First-principles data

r²SCAN+D3(BJ) gives AgCu2FrSe2 [C2/m, monoclinic] a V/N of 31.0 Å³ per atom. PET-OMAD-S (machine-learned potential) predicts that Cd8Mg2S6Se3Te [Pm, monoclinic] has a V/N of 26.2 Å³ per atom. DFT-r2SCAN gives delafossite CuLaO2 [R-3m, rhombohedral] (under uniaxial strain of +1% in the [11-20] direction) a V/N of 18.2 Å³ per atom. Experiment gives unstrained CuLaO2 (R-3m) a volume of 18.10 Å³/atom (diffraction). r²SCAN+rVV10 predicts that La2PdTe [Cmcm, orthorhombic] has a V/N of 29.7 Å³ per atom.